Simulation summary

Q: What does LAK give for HfVO4 (Pmn21, No. 31)?
A: The calculated band gap is 0.51 eV.

Task: estimate the an optimally tuned hybrid with spin-orbit coupling result for Li2BaSiS4 (I-42m, No. 121).
Answer: calculated band gap 4.57 eV

Q: What does HSE06 give for RbSrBi (P63/mmc)?
A: The calculated band gap is 0.38 eV.

Task: estimate the HSE06@PBE result for Mo2SSe3 (P2/m, No. 10).
Answer: calculated band gap 1.24 eV

Task: estimate the HSE06 result for CsHgCl3 (Pmm2, No. 25).
Answer: calculated band gap 3.49 eV

Task: estimate the r²SCAN+rVV10 result for BaCa2Bi2 (Cmc21, No. 36).
Answer: calculated band gap 0.48 eV

Task: estimate the HSE06 result for MgTeO3 (P63mc, No. 186).
Answer: calculated band gap 5.68 eV

Q: What does LDA+SOC give for half-Heusler ScNiSb (at 10 gigapascals)?
A: The calculated band gap is 0.27 eV.
Experimentally, ScNiSb (F-43m) at ambient pressure has a band gap of 0.38 eV (Arrhenius fit of resistivity).

Q: What does PBE give for Nb2ZrC (P63/mmc, No. 194)?
A: The calculated band gap is 0.00 eV.

Q: What does HSE06 give for Tl2Ge2SiO5 (C2, No. 5)?
A: The calculated band gap is 2.14 eV.

Task: estimate the HSE06 result for CsPbSb (Imm2, No. 44).
Answer: calculated band gap 0.89 eV

Q: What does an optimally tuned hybrid with spin-orbit coupling give for PbO (P4/nmm, No. 129)?
A: The calculated band gap is 2.43 eV.
Measurements on it find a band gap of 1.9 eV (tetragonal alpha-PbO, optical measurement).

Task: estimate the HSE06@PBE result for cubic GaAs ((111) in-plane biaxial strain of -1.5%).
Answer: calculated band gap 1.24 eV
Experiment gives unstrained GaAs (cubic, F-43m) a band gap of 1.4 eV (298 K).

Task: estimate the r²SCAN result for GaBr2O4(ClO2) (P1, No. 1).
Answer: calculated band gap 2.24 eV

Task: estimate the HSE06 result for KNiF2 (P4/mmm).
Answer: calculated band gap 2.51 eV

Q: What does r²SCAN+rVV10 give for K2BaSrAs2 (R3m, No. 160)?
A: The calculated band gap is 1.29 eV.